Simulation summary

* Sc$_3$Zr$_3$FeBi$_2$ in P$\bar{6}$2m: r²SCAN formation enthalpy -0.40 eV per atom
* AuScO$_2$ in R$\bar{3}$m: SevenNet-l3i5+D3(BJ) (machine-learned potential) formation enthalpy -2.25 eV per atom
* Y$_2$ZrN$_3$ in P$\bar{3}$m1: optB86b-vdW (remark: doubtful: it includes the strain energy of another functional's geometry) formation enthalpy -2.00 eV per atom
* TlCoF$_6$ in R$\bar{3}$: PBEsol formation enthalpy -1.72 eV per atom
* LaPdAs$_2$ in P4/nmm: r²SCAN formation enthalpy -1.02 eV per atom
* Pd$_6$CuSn$_2$ in P4$_2$/mnm: r²SCAN formation enthalpy -0.44 eV per atom
* V5Fe2 in C2/m: r²SCAN formation enthalpy -0.07 eV per atom
* triclinic ReBe8Zn7S16 in P1: r²SCAN formation enthalpy -0.91 eV per atom
* V3PtGeSi3 in P4mm: r2SCAN+SOC (remark: doubtful: it includes the strain energy of another functional's geometry) formation enthalpy -0.13 eV per atom
* Mo2RhNi in P4/mmm: RPA@r2SCAN formation enthalpy -0.06 eV per atom
* Y$_2$MgAu$_2$ in P4/mbm: r²SCAN formation enthalpy -0.81 eV per atom
* HfTiSn in P-62m: r²SCAN formation enthalpy -0.39 eV per atom
* NiRhZn$_3$ in Cmcm: r²SCAN formation enthalpy -0.31 eV per atom
* ThRh$_3$ in Pm$\bar{3}$m: optB88-vdW formation enthalpy -0.73 eV per atom; vs experimental value: formation enthalpy -241 kJ/mol, or -0.625 eV/atom (high-temperature direct synthesis calorimetry)
* HfNi$_2$Al$_5$ in I4/mmm: r2SCAN+rVV10 formation enthalpy -0.57 eV per atom
* Au2TaSe in R-3m: HSE06 formation enthalpy 0.34 eV per atom
* LiZnF$_3$ in R3c: r²SCAN formation enthalpy -2.82 eV per atom
* arsenic pentachloride (AsCl$_5$) in Pmmn: r2SCAN+rVV10 formation enthalpy -0.65 eV per atom
* europium(III) tungstate (Eu$_2$W$_3$O$_{12}$) in C2/c: revPBE formation enthalpy -2.31 eV per atom
* Sc$_3$CoB$_7$ in Cmcm: r²SCAN formation enthalpy -0.78 eV per atom
* BaCd$_4$Ge$_3$ in P4/mmm: r²SCAN formation enthalpy -0.24 eV per atom
* VFeGa in I4mm: PET-OMat-S (machine-learned potential) formation enthalpy -0.20 eV per atom
* B$_2$AsSb in R3m: PET-OMAD-S (machine-learned potential) formation enthalpy 0.23 eV per atom
* DyAg5F8 in I-4: r²SCAN formation enthalpy -2.11 eV per atom